Computed values

formula, space group, case, experimental value, method, remark, calculated bandgap [eV]
tetragonal La₄Mg₃Y, P4/mmm, -, -, MGGAC, -, 0.0
tetragonal GaSZr, P4/nmm, -, -, HSE06, -, 0.0
orthorhombic Ir₃O₈W, Immm, -, -, vdW-DF2, -, 0.0
rhombohedral NaO₈, R3̄m, -, -, HSE06, -, 0.0
tetragonal F₈NaSrZn₂, I4̄, -, -, HSE06, -, 0.0
tetragonal OSSb, I4/mmm, at a pressure of 2 GPa, -, HSE06, doubtful, 0.3
orthorhombic C₅H₆O₂, P2₁2₁2₁, -, -, HSE06, -, 3.8
tetragonal N₂ScTi, P4/mmm, -, -, r2SCAN, -, 0.0
WO2, I41/amd, -, -, HSE06+D3(BJ), -, 0.0
rutile SnO2, P42/mnm, -, band gap 3.5 eV (approximate), HSE06, -, 2.8
monoclinic GeH₄K₄N₂O₃, P2₁/c, -, -, HSE06, -, 4.0
CaGeAs2O8, C2/m, -, -, HSE06, -, 4.7
InAl2P3, Imm2, +2.4% biaxial strain in the (001) plane, -, r2SCAN, -, 1.7
orthorhombic BiGaO₃, Pcca, "biaxially strained by +1.5% in the (010) plane, cell otherwise fixed", -, r²SCAN+D4, -, 2.4
monoclinic Ag₂IrNa₃O₆, C2/m, -, -, HSE06, -, 0.2
alpha-copper(I) tetrabromoaluminate, -, "(101) slab, d_slab = 5.0 Å", "bulk CuAlBr4 (P-42c): optical gap 4.39 eV (powder, diffuse reflectance onset)", PBEsol+D3(BJ), -, 3.3
alpha-diantimony trioxide, -, -, "optical gap 4.0 eV (roughly, for indirect transitions, at an unstated temperature, by optical measurements)", HSE06+D3, -, 4.1
monoclinic CTaTi₃, C2/m, -, -, r2SCAN, -, 0.0
tetragonal ordered BeSe₀.₂S₀.₈, I4̄m2, -, -, DD-RSH-CAM with spin-orbit coupling, -, 4.3
CaMg30NbO32, P4/mmm, -, -, HSE06, -, 1.8
rhombohedral BiCuIn₂, R3m, "biaxial ε∥ = -1.2%, (0001) plane", -, r²SCAN-L, -, 0.0
monoclinic C₉H₆O₄, P2₁/c, -, -, HSE06, -, 3.7
cubic ZnO (zinc(II) oxide), F4̄3m, -, band gap 3.27 eV (zinc blende), HSE12, -, 2.9
Hf6FePt2, Amm2, -, -, r2SCAN, -, 0.0